The first ionization energy of copper is 7.73 eV.

Zinc has a first ionization energy of 9.39 eV.

Tables give the first ionization energy of gallium as 6.00 eV.

The first ionization energy of germanium is 7.90 eV.